Simulation summary

formula  space group  measured  method  result
orthorhombic Y4RuSe3  Cmmm, orthorhombic  -  r²SCAN  energy above hull 43 meV/atom; cohesive energy 5.38 eV/atom; states at Fermi level 0.53 per eV per atom; unenhanced Sommerfeld coefficient 10.00 mJ/(mol K²); density 5.89 g/cm³
tetragonal YB  P4/mmm, tetragonal  -  r²SCAN  energy above hull 97 meV/atom; cohesive energy 5.53 eV/atom; states at Fermi level 0.35 per eV per atom; unenhanced Sommerfeld coefficient 1.64 mJ/(mol K²); density 4.47 g/cm³
orthorhombic Ti3CrB4  Pmmm, orthorhombic  -  r²SCAN  energy above hull 42 meV/atom; cohesive energy 6.11 eV/atom; states at Fermi level 0.31 per eV per atom; unenhanced Sommerfeld coefficient 5.84 mJ/(mol K²); density 4.94 g/cm³
Pd9PtAg2  P4/mmm  -  r²SCAN  energy above hull 17 meV/atom; cohesive energy 4.05 eV/atom; states at Fermi level 1.14 per eV per atom; unenhanced Sommerfeld coefficient 32.4 mJ/(mol K²); density 12.37 g/cm³; formation energy with spin-orbit coupling -0.021 eV/atom
tetragonal SrRhGa3  I4mm, tetragonal  -  r²SCAN  energy above hull 63 meV/atom; cohesive energy 3.74 eV/atom; states at Fermi level 0.53 per eV per atom; unenhanced Sommerfeld coefficient 6.25 mJ/(mol K²); density 6.58 g/cm³
orthorhombic Ti5TaCo6  Immm, orthorhombic  -  r²SCAN  energy above hull 9 meV/atom; cohesive energy 5.34 eV/atom; states at Fermi level 0.63 per eV per atom; unenhanced Sommerfeld coefficient 17.9 mJ/(mol K²); density 7.92 g/cm³; formation energy with spin-orbit coupling -0.367 eV/atom
tetragonal W8Mn  I4/mmm, tetragonal  -  r²SCAN  energy above hull 84 meV/atom; cohesive energy 7.36 eV/atom; states at Fermi level 0.51 per eV per atom; unenhanced Sommerfeld coefficient 10.71 mJ/(mol K²); density 18.04 g/cm³; formation energy with spin-orbit coupling 0.088 eV/atom
RhSi  Pnma  density = 8.071 g/cm³ (MnP type, X-ray density)  r²SCAN  energy above hull 0.0 meV/atom; cohesive energy 5.90 eV/atom; states at Fermi level 0.27 per eV per atom; unenhanced Sommerfeld coefficient 1.28 mJ/(mol K²); density 7.96 g/cm³
orthorhombic RbLuCuTe3  Cmcm, orthorhombic  -  r2SCAN+rVV10  energy above hull 30 meV/atom; cohesive energy 3.88 eV/atom; states at Fermi level 0.48 per eV per atom; unenhanced Sommerfeld coefficient 6.84 mJ/(mol K²); density 6.21 g/cm³; formation energy with spin-orbit coupling -1.041 eV/atom
cubic MoMn5  F-43m, cubic  -  r²SCAN  energy above hull 145 meV/atom; cohesive energy 3.48 eV/atom; states at Fermi level 0.75 per eV per atom; unenhanced Sommerfeld coefficient 10.62 mJ/(mol K²); density 7.90 g/cm³
tetragonal LaNiPdSi2  I-4m2, tetragonal  -  r²SCAN  energy above hull 32 meV/atom; cohesive energy 5.24 eV/atom; states at Fermi level 0.61 per eV per atom; unenhanced Sommerfeld coefficient 7.15 mJ/(mol K²); density 6.90 g/cm³
LaAu5Ge2  Immm  -  r²SCAN  energy above hull 48 meV/atom; cohesive energy 3.97 eV/atom; states at Fermi level 0.34 per eV per atom; unenhanced Sommerfeld coefficient 6.32 mJ/(mol K²); density 12.99 g/cm³; formation energy with spin-orbit coupling -0.381 eV/atom
orthorhombic ScCo  Cmcm, orthorhombic  ScCo (CsCl type, Pm-3m): Sommerfeld coefficient = 2.96 mJ/(mol K²)  r²SCAN  energy above hull 156 meV/atom; cohesive energy 4.52 eV/atom; states at Fermi level 0.28 per eV per atom; unenhanced Sommerfeld coefficient 1.30 mJ/(mol K²); density 5.05 g/cm³
rhombohedral Sr6PdCu  R-3, rhombohedral  -  r²SCAN  energy above hull 38 meV/atom; cohesive energy 2.51 eV/atom; states at Fermi level 0.64 per eV per atom; unenhanced Sommerfeld coefficient 12.08 mJ/(mol K²); density 3.27 g/cm³
rhombohedral NbPd5  R32, rhombohedral  -  r²SCAN  energy above hull 59 meV/atom; cohesive energy 4.79 eV/atom; states at Fermi level 0.91 per eV per atom; unenhanced Sommerfeld coefficient 12.84 mJ/(mol K²); density 11.41 g/cm³
monoclinic Sc2HfTe4  C2/m, monoclinic  -  r2SCAN+rVV10  energy above hull 24 meV/atom; cohesive energy 4.83 eV/atom; states at Fermi level 0.23 per eV per atom; unenhanced Sommerfeld coefficient 3.78 mJ/(mol K²); density 6.64 g/cm³; formation energy with spin-orbit coupling -1.233 eV/atom
monoclinic PtNb8Se20  C2/m, monoclinic  -  r2SCAN+rVV10  energy above hull 0.0 meV/atom; cohesive energy 4.84 eV/atom; states at Fermi level 0.24 per eV per atom; unenhanced Sommerfeld coefficient 16.5 mJ/(mol K²); density 6.38 g/cm³; formation energy with spin-orbit coupling -0.891 eV/atom
La3Ni4Ga2  C2/m  -  r²SCAN  energy above hull 18 meV/atom; cohesive energy 4.49 eV/atom; states at Fermi level 0.78 per eV per atom; unenhanced Sommerfeld coefficient 16.65 mJ/(mol K²); density 7.46 g/cm³
tetragonal V5Mo4Al  P4/mmm, tetragonal  -  r²SCAN  energy above hull 33 meV/atom; cohesive energy 5.11 eV/atom; states at Fermi level 0.54 per eV per atom; unenhanced Sommerfeld coefficient 12.6 mJ/(mol K²); density 7.69 g/cm³
orthorhombic Ti2IrZn2  Cmmm, orthorhombic  -  r²SCAN  energy above hull 80 meV/atom; cohesive energy 4.36 eV/atom; states at Fermi level 0.56 per eV per atom; unenhanced Sommerfeld coefficient 6.55 mJ/(mol K²); density 9.34 g/cm³; formation energy with spin-orbit coupling -0.477 eV/atom
tetragonal CaHfPt2  P4/mmm, tetragonal  -  r²SCAN  energy above hull 11 meV/atom; cohesive energy 6.04 eV/atom; states at Fermi level 0.52 per eV per atom; unenhanced Sommerfeld coefficient 4.92 mJ/(mol K²); density 12.63 g/cm³; formation energy with spin-orbit coupling -1.058 eV/atom
tetragonal Mg3Au2Sn  P4/mmm, tetragonal  -  r²SCAN  energy above hull 56 meV/atom; cohesive energy 2.98 eV/atom; states at Fermi level 0.30 per eV per atom; unenhanced Sommerfeld coefficient 4.20 mJ/(mol K²); density 8.30 g/cm³; formation energy with spin-orbit coupling -0.444 eV/atom
Y3CuAu2Cd2In  Amm2  -  r²SCAN  energy above hull 0.0 meV/atom; cohesive energy 3.75 eV/atom; states at Fermi level 0.65 per eV per atom; unenhanced Sommerfeld coefficient 13.77 mJ/(mol K²); density 8.95 g/cm³; formation energy with spin-orbit coupling -0.701 eV/atom
monoclinic TaSe2  C2/m, monoclinic  TaSe2 (2H, P63/mmc): density = 8.66 g/cm³; TaSe2 (P63/mmc): Sommerfeld coefficient = 4.5 mJ/(mol K²) (with the Fermi surface partly gapped by charge-density waves, from the heat capacity)  r2SCAN+rVV10  energy above hull 20 meV/atom; cohesive energy 5.50 eV/atom; states at Fermi level 0.40 per eV per atom; unenhanced Sommerfeld coefficient 2.85 mJ/(mol K²); density 8.50 g/cm³; formation energy with spin-orbit coupling -0.916 eV/atom